First-principles data

| crystal | space group | theory | remark | atomic volume [Å³ per atom] | measured |
|---|---|---|---|---|---|
| TiNb₇ | No. 123 | HSE06 | - | 18 | - |
| La₇Sn₃C₂ | No. 65 | r2SCAN | - | 29 | - |
| orthorhombic BiSbSe₃ | No. 62 | r²SCAN+rVV10 | - | 28 | - |
| Fe₅B₂P | No. 140 | r2SCAN | - | 10 | volume = 9.70 Å³/atom (diffraction) |
| B₂AsP | No. 115 | PBEsol | - | 13 | - |
| NaTl₂AsCl₆ | No. 148 | r²SCAN+rVV10 | - | 26 | - |
| Sr₂AuSb | No. 225 | PET-OMAD-S (machine-learned potential) | - | 29 | - |
| Cs3KSe2 | P-4m2 | r2SCAN | - | 48 | - |
| Cs3MnBr7 | P4/mbm | r²SCAN+U+rVV10 | - | 36 | - |
| CaBiFeTiO₆ | No. 146 | r²SCAN+U | - | 12 | - |
| Sr₂AmTiO₆ | No. 123 | r2SCAN | - | 14 | - |
| ScHfIr₂ | No. 123 | r2SCAN | - | 17 | - |
| Ba3Ir2O9 | R-3m | r2SCAN | - | 14 | - |
| PbMg₁₇Zn₁₈Se₁₈S₁₈ | No. 156 | HSEsol | - | 23 | - |
| K₂HgSnS₄ | No. 5 | HSE06 | doubtful: it relaxed to a cell whose proportions differ from the given one's by over 8% | 29 | - |
| Li3Cr2NpS6 | C2/m | r2SCAN | - | 18 | - |
| BaSrIn₄O₈ | No. 162 | SevenNet-l3i5 (machine-learned potential) | - | 18 | - |
| BiSbS₃ | No. 62 | HSE06+D3 | - | 23 | - |
| Zr₂RuSi₂ | No. 71 | PET-OMat-S (machine-learned potential) | - | 17 | - |
| RbBaHgSb | No. 216 | r2SCAN | - | 38 | - |
| YMgPt2Zn2 | P-3m1 | r2SCAN | - | 18 | - |
| CuP₃O₉ | No. 19 | r2SCAN | - | 12 | - |
| Be2Si2As3P | C2 | r²SCAN+rVV10 | - | 18 | - |
| NiMoN₂ | No. 194 | r2SCAN | - | 9 | - |